crystal  symmetry  system  functional  remark  result  experimental value
RhCuAl  No. 216  same cell size and shape as AgCuAl  DFT (LDA)  -  density of electronic states g(E) within roughly 0.2 eV on either side of the Fermi level 0.500 states/eV per atom; Fermi-surface average of v$_F$ 5.339 10⁵ m/s  -
Rb  Im-3m  -  AM05  -  density of electronic states g(E) within roughly 0.2 eV on either side of the Fermi level 0.756 states/eV per atom; Fermi-surface average of v$_F$ 8.119 10⁵ m/s; intraband plasma frequency ω$_p$ (isotropic average) 4.372 eV; ρ$_{0λ}$ averaged over transport directions 21.94 10⁻¹⁶ Ω m²  plasma energy 3.65 eV (from optical plasma edge, core polarisation neglected)
fcc Ir  No. 225  under 2.5 GPa  DFT-r2SCAN  -  density of electronic states g(E) within roughly 0.2 eV on either side of the Fermi level 0.868 states/eV per atom; Fermi-surface average of v$_F$ 8.248 10⁵ m/s; intraband plasma frequency ω$_p$ (isotropic average) 10.85 eV; ρ$_{0λ}$ averaged over transport directions 3.722 10⁻¹⁶ Ω m²  Ir (Fm-3m): product of resistivity and mean free path 3.8 10⁻¹⁶ Ω m² (film, 295 K, by Fuchs' model, Fuchs-Sondheimer fit of resistivity against thickness)
AgCu$_5$Sn$_2$  No. 6  uniaxial strain ∥ [001]: +2.4%  revPBE  -  density of electronic states g(E) within roughly 0.2 eV on either side of the Fermi level 0.246 states/eV per atom  -
TaSSe  -  isolated sheet, 2L, θ = 180°, Se atop S  DFT (LDA)  -  density of electronic states g(E) within roughly 0.2 eV on either side of the Fermi level 0.809 states/eV per atom  -
(001)-oriented beta-Sn surface  -  film 12.9 angstroms in thickness  DFT-PBE  -  density of electronic states g(E) within roughly 0.2 eV on either side of the Fermi level 0.555 states/eV per atom  -
Ta$_3$NbC$_4$  No. 221  -  DFT-PBEsol  doubtful  density of electronic states g(E) within roughly 0.2 eV on either side of the Fermi level 0.315 states/eV per atom  -
HfTi3N2  Amm2  -  DFT-PBE  -  density of electronic states g(E) within roughly 0.2 eV on either side of the Fermi level 0.482 states/eV per atom  -
AgCuRu  No. 156  same cell size and shape as AgCuAl  optB88-vdW  -  density of electronic states g(E) within roughly 0.2 eV on either side of the Fermi level 1.120 states/eV per atom; Fermi-surface average of v$_F$ 3.484 10⁵ m/s  -
L21 ScCu$_2$Al  -  -  DFT (LDA)  -  density of electronic states g(E) within roughly 0.2 eV on either side of the Fermi level 0.383 states/eV per atom; Fermi-surface average of v$_F$ 5.742 10⁵ m/s; isotropic shear modulus μ (Hill approximation) 58.23 GPa; isotropic Young's modulus in the Voigt–Reuss–Hill (VRH) scheme 152.2 GPa; elastic constant C$_{11}$ 180.2 GPa; elastic constant C$_{12}$ 107.5 GPa  -
MoSi2-type Ti$_2$Pd  No. 139  -  DFT-PBE  -  density of electronic states g(E) within roughly 0.2 eV on either side of the Fermi level 0.617 states/eV per atom; Fermi-surface average of v$_F$ 4.148 10⁵ m/s  -
Zr$_3$NbN$_4$  No. 221  -  LAK  -  density of electronic states g(E) within roughly 0.2 eV on either side of the Fermi level 0.406 states/eV per atom  -
Li2F  P-3m1  on the lattice of Ag2F  PW91  -  density of electronic states g(E) within roughly 0.2 eV on either side of the Fermi level 0.145 states/eV per atom  -
HfSeTe  P-3m1  -  DFT-PBE  -  density of electronic states g(E) within roughly 0.2 eV on either side of the Fermi level 0.211 states/eV per atom  -
inverse perovskite Sc$_3$InC  -  -  rev-vdW-DF2  doubtful  density of electronic states g(E) within roughly 0.2 eV on either side of the Fermi level 0.151 states/eV per atom  -
Cu3Au-type Pt$_3$Sn  -  -  DFT-PBEsol  -  density of electronic states g(E) within roughly 0.2 eV on either side of the Fermi level 0.306 states/eV per atom; Fermi-surface average of v$_F$ 3.081 10⁵ m/s; isotropic shear modulus μ (Hill approximation) 69.27 GPa; isotropic Young's modulus in the Voigt–Reuss–Hill (VRH) scheme 188.9 GPa; elastic constant C$_{11}$ 306.9 GPa; elastic constant C$_{12}$ 193.3 GPa  -
TaAsBr  No. 160  -  DFT (LDA)  -  density of electronic states g(E) within roughly 0.2 eV on either side of the Fermi level 0.972 states/eV per atom; Fermi-surface average of v$_F$ 2.077 10⁵ m/s  -
CuFeSe$_2$  No. 156  -  DFT-PBE  -  density of electronic states g(E) within roughly 0.2 eV on either side of the Fermi level 1.036 states/eV per atom; Fermi-surface average of v$_F$ 1.889 10⁵ m/s; DOS spin polarization near E$_F$ -37.64 %; maximum local spin moment 3.108 μB  -
WMoCSi  No. 25  -  DFT-PBE  -  density of electronic states g(E) within roughly 0.2 eV on either side of the Fermi level 0.474 states/eV per atom; Fermi-surface average of v$_F$ 3.804 10⁵ m/s  -
YGa$_2$  No. 191  under 2 GPa  DFT-r2SCAN  -  density of electronic states g(E) within roughly 0.2 eV on either side of the Fermi level 0.352 states/eV per atom; Fermi-surface average of v$_F$ 6.904 10⁵ m/s; intraband plasma frequency ω$_p$ (isotropic average) 4.855 eV; bare in-plane plasma frequency ω$_p$,ab 5.116 eV; Drude plasma frequency for light polarized along c 4.287 eV; ρ$_{0λ}$ averaged over transport directions 15.26 10⁻¹⁶ Ω m²  -
B2 RhAl  Pm-3m  (110) surface, 17.0 Å film  optB86b-vdW  -  density of electronic states g(E) within roughly 0.2 eV on either side of the Fermi level 0.304 states/eV per atom  -
fluorite-type NiSi$_2$  -  under 10 GPa  DFT (LDA)  -  density of electronic states g(E) within roughly 0.2 eV on either side of the Fermi level 0.286 states/eV per atom; Fermi-surface average of v$_F$ 6.384 10⁵ m/s  -
L21 TiPd$_2$Sn  -  -  DFT-r2SCAN  -  density of electronic states g(E) within roughly 0.2 eV on either side of the Fermi level 0.582 states/eV per atom; Fermi-surface average of v$_F$ 3.720 10⁵ m/s  -
(110)-oriented TiTaNbC$_3$ surface  No. 107  film 4.4 angstroms in thickness  DFT (LDA)  -  density of electronic states g(E) within roughly 0.2 eV on either side of the Fermi level 0.401 states/eV per atom  -